Q: What does PET-OMat-S (machine-learned potential) give for B2 RhTi?
A: The V/N is 15 Å³ per atom.
When RhTi (P4/mmm) is measured, the volume is 14.95 Å³/atom (diffraction).